Calculated properties

Q: What does r2SCAN+U give for CoNbO₄ (No. 109)?
A: The volume per atom is 10.3 Å^3/atom.
When CoNbO4 (C2/m) is measured, the volume is 11.76 Å³/atom (diffraction).

Q: What does vdW-DF-cx give for As₂Ge₂Te₅ (No. 164) (under uniaxial strain of -1.5% in the [112̄0] direction)?
A: The volume per atom is 26.9 Å^3/atom.

Task: estimate the HSE result for PbSn2Mg2Te5 (I4mm) (+2% uniaxial strain along [110]).
Answer: volume per atom 30.9 Å^3/atom

Q: What does GGA-PBE give for B2 MgY (No. 221)?
A: The volume per atom is 27.5 Å^3/atom.
When MgY (Pm-3m) is measured, the volume is 27.20 Å³/atom (diffraction).

Task: estimate the GGA-PBEsol result for Fe₃Pd₃Pt₂ (No. 115).
Answer: volume per atom 13.7 Å^3/atom

Q: What does r²SCAN give for Pd₄Y₃Zn₄ (No. 71)?
A: The volume per atom is 18.8 Å^3/atom.

Q: What does PET-OMAD-S (machine-learned potential) give for CoCuO₂ delafossite?
A: The volume per atom is 9.6 Å^3/atom.
Experimentally, it has a volume of 10.05 Å³/atom (diffraction).

Q: What does r²SCAN give for Sc₆Se₈Y (No. 225)?
A: The volume per atom is 21.8 Å^3/atom.

Q: What does r²SCAN give for AgAl₃Ba₂Zn₄ (No. 115)?
A: The volume per atom is 22.7 Å^3/atom.

Task: estimate the HSE result for CuIn₂Ni₅ (No. 166).
Answer: volume per atom 12.9 Å^3/atom

Task: estimate the PET-OMat-S (machine-learned potential) result for ordered Zr₂Si₀.₅Ge₀.₅ (No. 74).
Answer: volume per atom 20.0 Å^3/atom

Task: estimate the r²SCAN result for La2Cu2O2SeS (P4mm).
Answer: volume per atom 17.5 Å^3/atom